Calculated properties

Formula; Symmetry; Case; Theory; Atomic volume [Å³ per atom]; measured
TiMo3; Fm-3m, cubic; under biaxial strain of +1% in the (111) plane; EAM (force field); 16; -
inverse weberite ZnFeF5·2H2O; -; -; r²SCAN+U; 10; ZnFeH4O2F5 (Imm2): volume = 10.05 Å³/atom (diffraction)
MgPd4Sn5; C2/m, monoclinic; -; r²SCAN; 20; -
La3AgAl; C2/m, monoclinic; -; r²SCAN; 29; -
W2RuIr; I4/mmm; -; r²SCAN+SOC; 15; -
TaPd2Al; P63/mmc, hexagonal; -; PBEsol; 16; -
rock-salt CrC; -; -; r²SCAN-L; 9; -
HfV2As; Cmcm; -; r²SCAN; 16; -
BaCaTaN3; Cc; -; r²SCANh; 19; -
ScIrRhSi2; I-4m2, tetragonal; -; SevenNet-l3i5 (machine-learned potential); 16; -
Zr3Ru3SiP2; P-62m, hexagonal; -; r²SCAN; 15; -
LaCe2SnO; P4/mmm, tetragonal; -; SevenNet-0 (machine-learned potential); 24; -